crystal	symmetry	case	method	result	lab value
Bi6O8F	R-3	-	r2SCAN meta-GGA	2p-projected electron count per F site in the occupied bands 5.6; occupied F 2p band centre relative to EF -5.90 eV	-
TiAsSe	Immm	-	r2SCAN meta-GGA	mean Bader basin volume V_Bader of Ti 9.9 Å³; mean Bader basin volume V_Bader of As 21.3 Å³; mean Bader basin volume V_Bader of Se 23.0 Å³	-
Na2OsCdH6	P-3m1	-	HSE06 hybrid DFT	theoretical Eg^dir 3.46 eV; theoretical electronic band gap Eg with SOC included 3.11 eV; theoretical minimum direct band gap with spin-orbit coupling 3.34 eV	-
C5N4	R3c	+3% (11-20) biaxial strain	HSE06+BSE	binding energy of the first direct exciton 3.477 eV; lowest bright exciton energy 5.399 eV; threshold energy for strong absorption (10 per micrometer) 5.283 eV; optical reflectance for 589 nm light 5.804 %; n at 589 nm 1.635	-
chalcopyrite AgAlSe2	-	-	HSE06+D3	theoretical bandgap energy 2.44 eV	band gap 2.7 eV (powder, diffuse reflectance)
TaCuZnGa	Pmmm	-	r2SCAN meta-GGA	stiffness matrix element C11 251 GPa; stiffness matrix element C12 130 GPa; stiffness matrix element C13 112 GPa; stiffness matrix element C22 252 GPa; stiffness matrix element C23 112 GPa; stiffness matrix element C33 230 GPa	-
Na3CdIn3Cl8	R-3m	-	r2SCAN+rVV10	average volume per atom 27.2 Å3/atom	-
Zn2Sn2PSb3	C2	In substituting for Zn, 1 in 8	r2SCAN+SOC	theoretical E_LUMO − E_HOMO 0.000 eV	-
Ag3GeI2F6	C2/m	-	r2SCAN meta-GGA	plasma energy 1.53 eV; √⟨v_F²⟩ 1.80 ×10⁵ m/s; ρλ 43.4 ×10⁻¹⁶ Ω m²; smallest principal plasma frequency 0.99 eV; ωp,max 1.82 eV; ρλ product along the best axis 31.4 ×10⁻¹⁶ Ω m²	-
NbO	Pm-3m	-	r2SCAN meta-GGA	dimensionless electron–phonon coupling (EPC) strength λ 0.52; percentage of the electron-phonon coupling constant λ from the three lowest branches 28 %; superconducting transition temperature 2.4 K; anisotropic superconducting transition temperature 3.2 K; McMillan superconducting critical temperature 2.6 K; critical temperature Tc estimated with the Allen–Dynes equation 2.7 K	superconducting temperature 1.25 K (NaCl structure)
Y2CF2	P-3m1	at a temperature of 300 K	r2SCAN meta-GGA	100 × F_cubic/F_harmonic at classical thermal displacements 15; four-phonon percentage of the total scattering rate of heat-carrying phonons 7; percentage of κ_lat carried by phonon coherences 3	-
Ga2Si2O7	P21/c	substitutional vanadium impurity at the Ga site	r2SCAN with HSE06 band edges	no-phonon line energy for hole trapping by the defect in charge state 0 2.95 eV; E_rel (h⁺ capture at q = 0) 1.08 eV; mean phonon energy of the q → q + 1 hole-capture transition with q = 0 95 meV; lower bound on the HR factor for hole capture at charge 0 11.3; classical activation energy for non-radiative capture of a hole by the defect with charge 0 0.82 eV; luminescence band maximum for radiative capture of a hole by the defect with charge 0 1.87 eV	-
BaAu2Se2	I41/amd	-	HSE06 hybrid DFT	net magnetization 0.00 Bohr magnetons per atom	-
Zr6Os7Al16	Fm-3m	-	r2SCAN meta-GGA	mean Bader basin volume V_Bader of Zr 16.2 Å³; mean Bader basin volume V_Bader of Os 36.5 Å³; mean Bader basin volume V_Bader of Al 7.2 Å³	-
Mg3Ag5	P4/mmm	-	r2SCAN meta-GGA	plasma energy 7.50 eV; √⟨v_F²⟩ 11.8 ×10⁵ m/s; ρλ 10.6 ×10⁻¹⁶ Ω m²; smallest principal plasma frequency 6.96 eV; ωp,max 7.76 eV; ρλ product along the best axis 9.96 ×10⁻¹⁶ Ω m²	-
Ba12MgAu5	Immm	-	r2SCAN meta-GGA	number of interstitial electrons per formula unit 0.45	-